Calculations on monoclinic Lu$_{2}$TaNbO$_{8}$ (space group C2) with PBEsol yield a volume of 11.7 Å^3/atom.
With r2SCAN, we obtain for trigonal Ti$_{6}$Sn$_{2}$N (space group P$\bar{3}$m1) a volume of 16.2 Å^3/atom.
Calculations on hexagonal Hf$_{6}$CoGa$_{2}$ (space group P$\bar{6}$2m) (without spin polarization) with r2SCAN yield a volume of 19.1 Å^3/atom.
With rev-vdW-DF2, we obtain for rhombohedral gallium(II) sulfide (space group R$\bar{3}$m) (at a pressure of 1 GPa) a volume of 21.2 Å^3/atom. In the lab, GaS (P63/mmc) at ambient pressure shows a volume of 21.57 Å³/atom (diffraction).
With r2SCAN, we obtain for tetragonal BaPt$_{2}$Sn$_{2}$ (space group P4/nmm) a volume of 24.3 Å^3/atom.
With r2SCAN+rVV10, we obtain for cubic calcium bromide (space group Pa$\bar{3}$) a volume of 30.1 Å^3/atom. When CaBr2 (Pnnm) is measured, the volume is 32.74 Å³/atom (diffraction).
With HSE06+D3, we obtain for trigonal BiAs$_{5}$Se$_{6}$Te$_{3}$ (space group P3m1) a volume of 25.2 Å^3/atom.
With r2SCAN, we obtain for orthorhombic magnesium metastannate (space group Cmcm) a volume of 10.8 Å^3/atom.
With r2SCAN, we obtain for orthorhombic AgAu$_{5}$ (space group Amm2) a volume of 17.5 Å^3/atom.
With r2SCAN, we obtain for monoclinic SnSi$_{3}$ (space group C2) a volume of 24.8 Å^3/atom.
Calculations on a random alloy of ZnGeAs1.25P0.75 (space group I-42d) with r2SCAN yield a volume of 21.5 Å^3/atom.
Calculations on CoPd4Ni2Cu (space group P4mm) with MACE-MPA-0 (machine-learned potential) yield a volume of 13.5 Å^3/atom.